Calculated properties

With BEEF-vdW, we obtain for Mg3CdO4 [P-6m2] a min. optical phonon freq. at Γ (imag. as negative) of 98.73 cm^-1.

Calculations on InFeNAs [R3m] with DFT-LDA yield a magnetic moment per atom of 0.16 μB/atom.

With r²SCAN, we obtain for Gd3InO6 [R-3] a density of 7.53 g/cc, an energy relative to competing phases of 8 meV per atom and an E_coh of 6.40 eV/atom.

Calculations on P-4m2 Ga2AsP(100) [zincblende (110)] on R-3m AgScO2(01-12) with r2SCAN+rVV10 with HSE06 band edges yield a valence-band edge of Ga2AsP above that of AgScO2 of 1.97 eV and a conduction-band edge of Ga2AsP above that of AgScO2 of 0.207 eV.

Calculations on Cs2Pd3Te4 [Fmmm] with HSE yield a formation energy from the elements of -0.85 eV/atom.

With r²SCAN, we obtain for TaMoPt2 [I4/mmm] a ⟨q_Bader⟩(Ta) of 1.41 e, a ⟨q_Bader⟩(Mo) of 0.57 e and a ⟨q_Bader⟩(Pt) of -0.99 e.

Calculations on NbW4 [I4/m] with HISS (remark: without LO-TO splitting) yield a highest phonon wavenumber at q = 0 (without LO–TO splitting) of 278 cm^-1.

Calculations on an O_Te center in BiSiTe3 [R-3] (optimal growth conditions for forming the defect) with r2SCAN+rVV10 with HSE06 band edges yield a formation energy for E_F in the middle of the band gap of 2.33 eV.

With r2SCAN+rVV10, we obtain for amorphous 64B2O3-36Al2O3 (mol%) (remark: a learned potential made the glass) a density of 2.265 g/cc, an elastic modulus (E) of 58.373 GPa, an average coordination number of the cations of 3.567, an average bond length of 1.568 Å and an E_form of -2.737 eV/atom.

Calculations on SrAlSiH [P3m1] with r2SCAN+rVV10 yield a theoretical energy gap of 0.86 eV. In experiments on it, the band gap is 0.63 eV (powder, optical absorption).

Calculations on Pm-3m LuPd(100) on I41/amd TiO2(112) with r2SCAN+rVV10 with HSE06 band edges (remark: this method failed a lab check: a barrier's change between two metals on one substrate) yield a Schottky barrier Φ_n of 0.207 eV and a Schottky barrier Φ_p of 3.38 eV.

Calculations on TiCrGe [P-62m] with GGA-PBEsol yield a density of 6.80 g/cc and a DOS(E_F) of 0.86 per eV per atom.

With r²SCAN, we obtain for ZnSc6S5 [C2/m] a lightness in the CIE L*a*b* color space of 78, a CIE a* of 0.00, a b* of 14 and a metric chroma C*_ab of 14.

Calculations on Sb vacancy in LaSb3Te6 [P21/m] (site 2e at 0.61 0.25 0.14) with r2SCAN+rVV10 with HSE06 band edges (remark: further charges may be stable) yield a (+1/-1) defect level above the top of the valence band of 0.04 eV, a (+1/-1) defect level below the bottom of the conduction band of 0.79 eV, a (-1/-3) defect level above the top of the valence band of 0.29 eV and a (-1/-3) defect level below the bottom of the conduction band of 0.54 eV.

Calculations on MgMn8Si10O30 [P1] with r2SCAN+U yield an electron effective mass at 12° from the a axis of 9.1 m₀ and an electron effective mass at 17° from the b axis of 12 m₀.

Calculations on Nb2FePtSn2 [I-42d] with r²SCAN yield an E_above_hull of 0.0 meV per atom, an E_coh of 5.33 eV/atom, a density of 9.87 g/cc and a formation energy with SOC of -0.370 eV/atom.

Calculations on the InAs0.125P0.875–MgS0.625Te0.375 heterointerface, coherently strained to (110)-oriented InP with HSE06 + SOC yield a valence-band edge of InAs0.125P0.875 above that of MgS0.625Te0.375 of 0.620 eV, a theoretical band gap E_g of InAs0.125P0.875 of 1.244 eV and a theoretical band gap E_g of MgS0.625Te0.375 of 2.818 eV.

Calculations on AuGaGe [P6_3mc] with r²SCAN yield an unscreened Drude plasma energy of 4.52 eV, a smallest principal Drude plasma energy ħω_p of 3.32 eV, a lowest plasmon frequency of 13.92 eV, a total solar absorptance of an opaque surface of 45 %, a fraction of daylight transmitted by a 10-nm-thick film of 21 % and a hyperbolic bandwidth of 0.00 eV.

With r²SCAN, we obtain for Pd3ZnAl2 [P4/mmm] a theoretical energy gap of 0.00 eV.

With r2SCAN+rVV10, we obtain for C16H16CuN2O10 [P-1] a Cu magnetic moment of 0.68 μB.

With r²SCAN, we obtain for Ba3GeO5 [P-43m] a VB1–VB2 splitting of 0.00 eV.

Calculations on RbNdTe2 [R-3m] with HSE (remark: 4f levels left out) yield a theoretical energy gap of 1.91 eV.

With r²SCAN, we obtain for NbVFe [Imma] an ε″ (interband, 3 eV) of 21 and an ε″ (interband, 5 eV) of 12.

With r²SCAN, we obtain for Sr2MgSb2 [Cmc2_1] (-0.8% [001] uniaxial strain) a min. optical phonon freq. at Γ (imag. as negative) of 60.90 cm^-1.